Crystal	Space group	Case	experiment	Functional	Remark	Result
NaCl-type potassium bromide	-	-	electron mass = 0.71 m_e (rock salt, polaron mass)	LDA	-	effective mass of electrons 0.36 m_0
hexagonal MgZnO₂	P-6m2	chlorine dopant on an oxygen site (next to 3 Mg and 2 Zn), 1 in 16	-	GGA-PBE	-	unit cell dimension a 3.569 Å; unit cell dimension c 4.437 Å; average nearest-neighbor distance at the 5-coordinate dopant site 2.373 Å; per-atom volume change ΔV/V0 5.668 %
trigonal Fe₂Al	P-3m1	-	-	r²SCAN	-	cell volume per atom 12.3 Å³/atom
tetragonal AgZnPS₄	I-4	-	-	PET-OMat-S+D3(BJ) (machine-learned potential)	without LO-TO splitting	top zone-centre optical mode 523 1/cm
Li2SiN2	I-42d	-	-	r²SCAN	-	net magnetic moment μ 0.00 μ_B/atom
hexagonal ScNiSi	P-62m	-	-	r²SCAN	-	modulus of elasticity in shear 87 GPa; Young's modulus 218 GPa
half-Heusler MgNiSb	F-43m	-	-	LDA	-	cell volume per atom 17.4 Å³/atom
tetragonal Na₂HgO₂	I4/mmm	-	-	GGA-PBEsol	-	lowest zone-centre optic mode frequency (negative when imaginary) 103.9 1/cm; κl,avg (300 K) 4.986 W/m-K; in-plane (⊥ c) lattice thermal conductivity at 300 K 4.350 W/m-K; κL along the c axis at 300 K 6.257 W/m-K; κl,avg (300 K, no isotope scattering) 5.015 W/m-K
trigonal AuCu₅I₆	P3m1	-	-	MACE-MPA-0 (machine-learned potential)	without LO-TO splitting	top zone-centre optical mode 146 1/cm
cubic SrHg	Pm-3m	-	volume = 30.93 Å³/atom (diffraction)	LDA	-	cell volume per atom 28.6 Å³/atom
trigonal Ga₃Al₃P₅As	P3m1	-0.5% biaxial strain in the (0001) plane	-	GGA-PBEsol	-	unit cell dimension a 3.851 Å; unit cell dimension c 19.18 Å; crystal density 3.506 g cm⁻³; mean nearest-neighbor separation 2.365 Å; shortest Al–neighbor distance in the first coordination shell 2.361 Å; longest Al–neighbour distance in the first coordination sphere 2.401 Å
orthorhombic PtC₂O₂I₂	Cmce	-	-	r²SCAN+D4	-	net magnetic moment μ 0.00 μ_B/atom
rhombohedral CuFe₅O₈	R-3m	-	-	r²SCAN	-	ΔEf -1.52 eV/atom
trigonal MoSTe	P-3m1	atomically thin sheet, 4 layers	-	PBE+D3(BJ)	-	cleavage energy Ecl 0.53 J m⁻²
half-Heusler TiIrSb	F-43m	-	-	the RPA on formation and cohesion (on PBE's orbitals)	-	ACFDT-RPA formation energy -0.85 eV/atom; atomisation energy per atom within the random phase approximation (RPA) 5.56 eV/atom
CaMnF5	C2/c	-	-	GGA-PBE	-	ΔEf -3.03 eV/atom